Simulation summary

crystal  space group  theory  result  observed
LaHfSbO6  P312  HSE06  calculated least direct gap 5.25 eV  -
SnAg2BaSe2S2  C2, No. 5  HSE06  calculated least direct gap 1.48 eV; calculated band gap with spin-orbit coupling 1.07 eV; calculated least direct gap with spin-orbit coupling 1.48 eV  -
CuYTe2  P2/m, No. 10  HSE06  calculated least direct gap 1.21 eV  -
AlLiSe2  Pna21, No. 33  HSE06  calculated least direct gap 4.17 eV; calculated band gap with spin-orbit coupling 4.05 eV; calculated least direct gap with spin-orbit coupling 4.05 eV  band gap = 3.6 eV (powder, optical band gap)
MgB2C4  C2/c, No. 15  HSE06  calculated least direct gap 0.38 eV  -
HfNa6F12  P-1, No. 2  HSE06  calculated least direct gap 2.10 eV; calculated band gap with spin-orbit coupling 2.10 eV  -
BiCoF6  P-1  HSE06  calculated least direct gap 3.04 eV; calculated band gap with spin-orbit coupling 2.91 eV  -
HfCr3GaSe8  R3m, No. 160  HSE06  calculated least direct gap 1.05 eV; calculated band gap with spin-orbit coupling 0.92 eV  -
Li3SeF  Pm-3m, No. 221  HSE06  calculated least direct gap 5.12 eV; calculated band gap with spin-orbit coupling 5.01 eV  -
TeSe4  Cc, No. 9  GW (G0W0 from r²SCAN)  calculated least direct gap 1.42 eV; quasiparticle weight at valence top 0.72; quasiparticle weight at conduction bottom 0.73; calculated band gap with spin-orbit coupling 1.21 eV; calculated least direct gap with spin-orbit coupling 1.29 eV  Te0.2Se0.8 (alloy, P3121): band gap = 1.53 eV (film, transmittance and reflectance)
SnSrN2  R-3m, No. 166  HSE06  calculated least direct gap 2.16 eV  -
TcOF4  P63/m, No. 176  HSE06  calculated least direct gap 3.45 eV  -
YbLiSe2  P63/mmc, No. 194  HSE06  calculated least direct gap 1.36 eV  -
PtCu4O5  P2/m, No. 10  r²SCAN  calculated least direct gap 0.44 eV; calculated band gap with spin-orbit coupling 0.34 eV  -
Zn2SnSiAs4  I-4  HSE06  calculated least direct gap 1.35 eV; density 5.09 g/cm³; energy above competing phases 7 meV/atom  -
spinel In2ZnO4  -  r²SCAN  calculated least direct gap 1.93 eV  -
La2Zr2O7  Fd-3m  HSE06  calculated least direct gap 5.65 eV; calculated band gap with spin-orbit coupling 5.62 eV; density 6.06 g/cm³; energy above competing phases -54 meV/atom  density = 6.05 g/cm³
Sr3Hf2VO9  C2/m  HSE06  calculated least direct gap 2.71 eV; calculated band gap with spin-orbit coupling 2.71 eV  -
La2GdB10O19  C2  HSE06  calculated least direct gap 3.74 eV  -
Ag2Gd2SeS3  Cm, No. 8  HSE06  calculated least direct gap 2.03 eV  -
GaCuAg2F6  P21/c, No. 14  HSE06  calculated least direct gap 0.74 eV  -
MnNa3Br6  C2/c, No. 15  HSE06  calculated least direct gap 0.89 eV  -
NbBaTl2Cl8  P2/m, No. 10  HSE06  calculated least direct gap 1.82 eV  -
YAgCs2Br6  Fm-3m, No. 225  HSE06  calculated least direct gap 5.08 eV; calculated band gap with spin-orbit coupling 4.59 eV  -